- AlB2-type TaB2 (P6/mmm), -2.4% uniaxial strain along [11-20]: PBE volume 9.1 Å³/atom; vs observed: unstrained TaB2 (P6/mmm): volume = 8.81 Å³/atom (diffraction)